First-principles data

Within the Hubbard-I limit (on PBEsol, with multiplets scaled to measurement), Sm₃InC [Pm3̄m, cubic] is found to have an unoccupied 4f level position (E_F = 0) of 1.44 eV and a lanthanide valence in the Hubbard-I approximation of 3.